formula	symmetry	system	method	remark	result	expt.
rhombohedral YH$_{2}$Br	#166	-	r2SCAN+rVV10	-	calculated single-layer band gap 2.06 eV; calculated E$_{g}$,dir (monolayer) 2.25 eV	-
tetragonal NaEu$_{4}$S$_{5}$	#87	-	r2SCAN+rVV10	-	size of the Eu NMR quadrupolar coupling C$_{Q}$ 20.9 MHz; frequency of the uppermost Eu NQR line 6.25 MHz	-
In2TeSe	-	sheet	rSCAN	-	calculated direct band gap 1.538 eV	-
tetragonal Zr$_{12}$AgAl$_{3}$	#123	-	r2SCAN meta-GGA	-	zirconium 4d density of states at the Fermi energy per eV per zirconium atom 1.00; silver 4d density of states at the Fermi energy per eV per silver atom 0.099; aluminum 3p density of states at the Fermi energy per eV per aluminum atom 0.21	-
orthorhombic NdAlO$_{3}$	#74	-	r2SCAN meta-GGA	-	density ρ 6.86 g/cc; decomposition energy (negative if stable) -74 meV per atom	NdAlO3 (perovskite, R-3c): density 6.89 g/cm³ (from unit-cell volume)
orthorhombic Nb$_{3}$Mo$_{3}$B$_{4}$	#38	-	r2SCAN meta-GGA	-	σ$_{abs}$/V for a small spherical nanoparticle in water at λ = 400–700 nm 10 μm²/μm³; σ$_{abs}$/V for a small spherical nanoparticle in water at λ = 700–1350 nm 4.3 μm²/μm³	-
triclinic GaTiF$_{6}$	#2	-	r2SCAN+U	-	energy above the convex hull 0.0 meV per atom; density ρ 3.84 g/cc	-
tetragonal ScTi$_{3}$Zn$_{4}$	#123	-	r2SCAN meta-GGA	-	bulk elastic modulus 104 GPa	-
monoclinic Ba$_{3}$CuNb$_{2}$O$_{9}$	#12	-	r2SCAN+U	-	average QTAIM charge of Ba 1.60 e; average QTAIM charge of Cu 1.27 e; average QTAIM charge of Nb 2.80 e; average QTAIM charge of O -1.30 e	-
orthorhombic CuSiO$_{3}$	#62	-	r2SCAN+U	-	enthalpy of formation -2.11 eV atom⁻¹	-
BiScO4	Cmmm	Gd on Bi's site	r2SCAN with HSE06 band edges	-	zero-phonon line (ZPL) for electron capture at q = -1 0.97 eV; Franck-Condon shift d$_{FC}$ for capture of an electron by a center of charge -1 0.81 eV; mean phonon energy ħω for electron capture at q = -1 50 meV; lower limit on the Huang–Rhys factor for electron capture by a center of charge -1 16.1; classical NMP barrier (e⁻ capture, initial charge state -1) 0.01 eV	-
beta-SnS	-	uniaxial [010] strain of +1.6%, laterally clamped	DFT-LDA	-	median optical transition energy E$_{med}$ 2.444 eV	-
trigonal Ti$_{8}$Sn$_{2}$C$_{3}$N$_{3}$	#164	-	r2SCAN meta-GGA	-	single-crystal elastic constant C11 389 GPa; single-crystal elastic constant C12 110 GPa; single-crystal elastic constant C13 106 GPa; single-crystal elastic constant C33 357 GPa; single-crystal elastic constant C44 130 GPa; single-crystal elastic constant C14 0.1 GPa	-
monoclinic Hf$_{2}$ZrNiPd$_{3}$As$_{4}$	#6	-	HSE06 + SOC	-	S$_{undoped}$(300 K) -3 uV/K; S$_{undoped}$(600 K) -4 uV/K; S$_{undoped}$(900 K) -4 uV/K	-
Fm-3m NaCl(110) on Ia-3 Y2O3(110)	-	-	r2SCAN+rVV10	-	separation work 1.06 J/m2; shortest interatomic distance across the interface 2.22 Å; interfacial dipole shift 1.77 eV	-
Cu2O3	R-3c	-	r2SCAN+U+rVV10	-	density ρ 6.23 g/cc; decomposition energy (negative if stable) 159 meV per atom	-
orthorhombic CsTmZnTe$_{3}$	#63	(010) surface plane	r2SCAN+rVV10	4f levels left out	surface ionization potential 2.59 eV	-
rhombohedral BaBi$_{2}$O$_{4}$	#166	sheet, 3L	DFT (PBEsol)	-	surface ionization potential 4.42 eV	-
zinc-blende GaN	-	-	TM	-	cell volume per atom 11.5 Å³/atom	GaN (P63mc): volume 11.52 Å³/atom (diffraction)
Zr2Rh3In	P-3m1	-	r2SCAN meta-GGA	-	DOS at E$_{F}$ 0.86 per eV per atom	-
trigonal SrCdCoF$_{6}$	#163	-	r2SCAN+U	-	energy above the convex hull 54 meV per atom; density ρ 4.46 g/cc	-
Cd3HgSTe3	P3m1	-1.5% uniaxial strain along [11-20]	r2SCAN meta-GGA	-	unit cell dimension a 4.531 Å; length of lattice vector c 14.82 Å; density ρ 6.073 g/cc; avg. NN distance r$_{NN}$ 2.722 Å; d$_{min}$(Hg–first shell) 2.809 Å; longest Hg bond length in the first coordination shell 2.828 Å	-
orthorhombic Mg$_{2}$SiO$_{4}$	#51	-	r2SCAN meta-GGA	-	calculated electronic band gap 5.51 eV	Mg2SiO4 (forsterite, Pnma): band gap 8.7 eV (300 K, normal-incidence specular reflectance)
rhombohedral VTe$_{2}$	#166	-	r2SCAN+rVV10	-	first-neighbor distance r(V–Te) 2.71 Å	-